First-principles data

With DFT-r2SCAN, we obtain for AlMo3N5 (space group No. 13) a largest atomic moment of 0.83 μB, a magnetisation of 0.00 T and a size of the spin polarisation at Fermi level of 0.00 %. Calculations on triclinic FeVO4 (space group P-1) with r²SCAN+U+rVV10 yield a largest atomic moment of 3.98 μB, a magnetisation of 0.00 T and a lead of parallel spins over the best other order of -11 meV per magnetic atom. When FeVO4 (P-1) is measured, the ordered moment is 4.51 μB (for Fe, the largest of three sites, along the ellipse's major axis, at 2 K, by neutron diffraction). Calculations on Ca3Cr2O7 (space group No. 36) with r²SCAN+U yield a largest atomic moment of 1.62 μB, a magnetisation of 0.00 T and a lead of parallel spins over the best other order of -26 meV per magnetic atom. With r²SCAN+U, we obtain for CaGd15Ti15SiO48 (space group No. 1) a largest atomic moment of 6.84 μB, a magnetisation of 1.12 T and a lead of parallel spins over the best other order of -24 meV per magnetic atom.